Simulation summary

At the r2SCAN level, orthorhombic Sr2NbN3 (Cmc21) shows a distance to the convex hull of 0.0 meV/atom, a cohesion energy of 5.35 eV/atom and a density of 4.57 g/cm³. According to r2SCAN with HSE06 band edges, an interstitial hydrogen atom in cubic yttria has a (+/−) CTL above the VBM of 3.38 eV and a (+/−) CTL below the CBM of 2.28 eV. According to r2SCAN, orthorhombic Na2PtSe2 (Cmc21) (remark: signs depend on the cell's orientation) has a Pockels coefficient r51 of -3.55 pm/V, a Pockels coefficient r33 of 1.63 pm/V, a Pockels coefficient r13 of -1.54 pm/V, a Pockels coefficient r23 of -1.29 pm/V and a Pockels coefficient r42 of 0.24 pm/V. According to MS2, tetragonal YTeI (P4/nmm) has a formation enthalpy of -1.28 eV/atom. At the r2SCAN level, triclinic Y2Cu(SO4)2(TeO3)2 (P-1) shows an yttrium electric field gradient (V_zz) of 3.27 ×10²¹ V/m², a (V_xx − V_yy)/V_zz at the Y site of 0.81, a copper electric field gradient (V_zz) of -16.4 ×10²¹ V/m², a (V_xx − V_yy)/V_zz at the Cu site of 0.28, an absolute value of the nuclear quadrupole coupling constant of copper of 87.4 MHz and a position of the highest-frequency peak in the copper NQR spectrum of 44.3 MHz. At the BEEF-vdW level, the (11-20) face of hexagonal UAuSn (P63/mmc) (10.0 Å thin film) shows a DOS near E_F (about ±0.2 eV) of 1.211 states/eV per atom, an electron spin polarization in an energy window around E_F of 63.27 % and a largest local magnetic moment (spin contribution) of 3.056 μB. At the RPA@r2SCAN level, trigonal Zr2S (P-3m1) shows a formation enthalpy of -1.26 eV/atom. According to r2SCAN+rVV10, hexagonal hafnium ditelluride (HfTe2) (P63mc) has a Pugh's ductility index (B/G) of 1.58, a longitudinal sound velocity of 2.54 km/s, a transverse wave speed c_T of 1.49 km/s, an average elastic wave velocity v_m of 1.65 km/s, a Debye temperature of 156 K and a κ_L,min of 0.31 W/m-K. At the PBE0@PBE level, rhombohedral LuTlTe2 (R-3m) shows a calculated direct band gap of 2.593 eV. At the r2SCAN level, monoclinic MgMnGa (P21/m) shows a formation enthalpy of -0.16 eV/atom. According to r2SCAN, ilmenite-type lithium metaarsenate (R-3) has a volume per atom of 9.5 A^3/atom. Experiment gives it a volume of 9.48 Å³/atom (diffraction). At the r2SCAN shifted to the HSE06 gap level, cubic Fr2HgF6 (Fm-3m) shows a refractive index n (λ → ∞) of 1.71, an electronic contribution to the dielectric constant of 2.92, a n(589 nm) of 1.79, a photon energy hν at the 1 per micron onset of direct absorption of 2.66 eV, a calculated optical absorption onset relative to E_g of 0.08 eV and a photon energy hν at the 10 per micron onset of direct absorption of 3.68 eV. At the r2SCAN+U level, tetragonal AlMoO(PO4)2 (P4/ncc) shows a 3p orbital population per Al atom (occupied states) of 0.7, an occupied Al 3p band center relative to the valence band maximum of -5.66 eV, a 4d orbital population per Mo atom (occupied states) of 3.5, an occupied Mo 4d band center relative to the valence band maximum of -4.37 eV, a 3p orbital population per P atom (occupied states) of 1.0 and an occupied P 3p band center relative to the valence band maximum of -6.22 eV. According to r2SCAN+U, rhombohedral PbBiCrTiO6 (R3) has a largest local moment of 2.40 μB, a volume magnetization μ_0M of 0.00 T and an energy of the lowest non-ferromagnetic order relative to the ferromagnetic state of -8 meV per magnetic atom. According to r2SCAN+rVV10, a film of CuAlTe2(110) [I-42d] on ZnIn2Te4(100) [I-4] has a work of separation W_sep of 0.358 J/m², a minimum atom–atom distance between film and substrate of 2.53 Å and a potential step due to the interface dipole of -0.567 eV. At the r2SCAN+rVV10 level, K3AlS3 (C2/m) shows a b-axis hole mass m_h,b of 3.1 m₀, a hole effective mass m_h* at 4° from the (100) normal of 5.0 m₀ and a hole effective mass at 4° from the c axis of 17 m₀.